Task: estimate the DFT (r2SCAN) result for LaIrIn₂ intermetallic (#63).
Answer: volume 23.4 Å³ per atom

Q: What does r2SCAN+rVV10 give for C₂₂H₂₄CdCl₂N₈O₂S₂ (#2)?
A: The electrons per atom (filled shells, Cl 3p) is 5.7 and the band centre from the valence band top (filled shells, Cl 3p) is -1.10 eV.

Q: What does r2SCAN+rVV10 and r2SCAN give for TaN₃H₉F₅ (#14)?
A: The electron Frohlich coupling is 9.92, the hole Frohlich coupling is 10.8 and the mean longitudinal polar phonon is 48 meV.

Q: What does DFT (r2SCAN) give for Sc₅AuGa₂ intermetallic (#140)?
A: The shear modulus is 37.8 GPa, the Young's modulus is 98.4 GPa, the Poisson ratio is 0.30, the density is 5.58 g/cm³, the hydrostatic bulk modulus is 82.6 GPa and the universal anisotropy index is 0.29.

Task: estimate the DFT (LDA) result for Ca₃MgCu₂ intermetallic (#123) (+1% biaxial strain parallel to (100), zero out-of-plane strain).
Answer: density of states within about 0.2 eV of the Fermi level 0.820 states/eV per atom, energy relative to the unstrained cell 1.207 meV/atom and mean in-plane stress, positive in tension 0.848 GPa

Task: estimate the DFT (r2SCAN) result for zirconium iron gallium germanide (Zr₃Fe₃GaGe₂) (#189).
Answer: states at the Fermi level 0.70 per eV per atom

Q: What does HSE06+D3 give for orthorhombic MnTbO₃ (remark: of the electrons alone, at long wavelengths)?
A: The refractive index is 2.20 and the birefringence is 0.0788.

Task: estimate the rVV10 result for a sheet of Li2UBr6 (P-31c) (1 layer) (remark: not the ground state).
Answer: mean distance to the nearest neighbour 2.775 Å, height between the outermost atoms 3.170 Å and lattice constant a 6.869 Å

Task: estimate the DFT (r2SCAN) result for MoCrAl (I4mm).
Answer: log moment slope with log volume 2.87 and hydrostatic bulk modulus 158 GPa

Task: estimate the r2SCAN+rVV10 with HSE06 band edges result for SrN₂O₆ (111) with a monoclinic MoO₂ (010) overlayer (remark: this method failed a lab check: a barrier's change between two metals on one substrate).
Answer: electron barrier 1.77 eV and hole barrier 4.01 eV

Task: estimate the DFT (r2SCAN) result for BaMg₄Au₂ intermetallic (#136).
Answer: mean Bader basin volume (Ba) 27.7 Å³, mean Bader basin volume (Mg) 10.5 Å³ and mean Bader basin volume (Au) 48.8 Å³

Q: What does r2SCAN+rVV10 give for 4H-SnSe2 (P63mc) (at 300 K)?
A: The lattice thermal conductivity is 7.0 W/(m K), the isotopically pure lattice thermal conductivity is 7.1 W/(m K), the lattice thermal conductivity in 100 nm grains is 4.6 W/(m K), the lattice thermal diffusivity is 4.6 mm²/s, the isochoric heat capacity is 1.51 MJ/(m³ K) and the heat capacity weighted anharmonic linewidth percent of frequency is 1.5.
When SnSe2 (P-3m1) is measured, the thermal conductivity is 6.9 W/(m K) (single crystal, in the basal plane, 300 K, laser flash).

Q: What does r2SCAN+rVV10 give for 2H-LaBr2 (P63/mmc) (at 300 K)?
A: The median speed (heat carriers along the worst direction) is 0.82 km/s and the median lifetime (heat carriers along the worst direction) is 30 ps.

Task: estimate the BLYP result for La substituting for Y in Mg2YPd4Al (R-3m) (1 in 4).
Answer: density of states within about 0.4 eV of the Fermi level 0.413 states/eV per atom

Q: What does DFT (r2SCAN) give for samarium cobalt boride (SmCo₂B₂) (#139)?
A: The unscreened plasma energy of free electrons is 4.17 eV, the least unscreened plasma energy over polarisations is 3.77 eV, the lowest plasmon is 14.34 eV, the sunlight absorbed by an opaque piece is 47 %, the daylight through a 10 nm film is 30 % and the width of hyperbolic range is 0.00 eV.

Q: What does r2SCAN with hybrid band edges give for a-Ti₀.₉Sn₀.₁O₂/GaN (remark: a learned potential made the glass)?
A: The hole barrier is 1.023 eV.